{"formula": "La2Fe2O3S2", "sg": "I4/mmm, tetragonal", "experiment": "ordered moment = 3.3 μB (anti-Sr2MnO2Mn2Sb2 type, tetragonal, for Fe, 1.8 K, neutron powder diffraction)", "xc": "DFT-r2SCAN", "largest magnetic moment from the spin density integrated over an atomic sphere [μB]": 3.22, "energy difference E_non-AM − EAM between the most stable non-altermagnetic and altermagnetic orders [meV per magnetic atom]": -47}
{"formula": "CuTiF6", "sg": "P-1, triclinic", "xc": "r²SCAN+U", "largest magnetic moment from the spin density integrated over an atomic sphere [μB]": 0.84}
{"formula": "Ti6CuGa", "sg": "P4/mmm", "xc": "DFT-r2SCAN", "largest magnetic moment from the spin density integrated over an atomic sphere [μB]": 0.66}
{"formula": "Y3Fe4Al2", "sg": "P-1, triclinic", "xc": "DFT-r2SCAN", "largest magnetic moment from the spin density integrated over an atomic sphere [μB]": 2.70}
{"formula": "CuMnGaSe3", "sg": "Cm, monoclinic", "xc": "DFT-r2SCAN", "largest magnetic moment from the spin density integrated over an atomic sphere [μB]": 4.23}
{"formula": "Zr2Co2In", "sg": "P4/mbm", "xc": "DFT-r2SCAN", "largest magnetic moment from the spin density integrated over an atomic sphere [μB]": 1.40, "average spin splitting within 1 eV below the valence band maximum [eV]": 0.060, "mean spin splitting ⟨ΔEs⟩ of the empty bands (lowest 1 eV) [eV]": 0.071, "maximum current spin polarization [%]": 9, "energy difference E_non-AM − EAM between the most stable non-altermagnetic and altermagnetic orders [meV per magnetic atom]": 16}
{"formula": "LiCuNpS3", "sg": "Cmcm, orthorhombic", "xc": "DFT-r2SCAN", "largest magnetic moment from the spin density integrated over an atomic sphere [μB]": 2.98}
{"formula": "Tl2In2CrCl6", "sg": "C2/m, monoclinic", "xc": "r²SCAN+U+rVV10", "largest magnetic moment from the spin density integrated over an atomic sphere [μB]": 3.45}
{"formula": "BiMn2SnO6", "sg": "P1, triclinic", "xc": "r²SCAN+U", "largest magnetic moment from the spin density integrated over an atomic sphere [μB]": 4.12}
{"formula": "Na2FeReO6", "sg": "R-3, rhombohedral", "xc": "r²SCAN+U", "largest magnetic moment from the spin density integrated over an atomic sphere [μB]": 4.00}
{"formula": "Sr2Cr2O5N", "sg": "P4/mmm", "xc": "r²SCAN+U", "largest magnetic moment from the spin density integrated over an atomic sphere [μB]": 1.54}
{"formula": "TlCeW2O8", "sg": "C2/c, monoclinic", "xc": "r²SCAN+U", "largest magnetic moment from the spin density integrated over an atomic sphere [μB]": 0.94}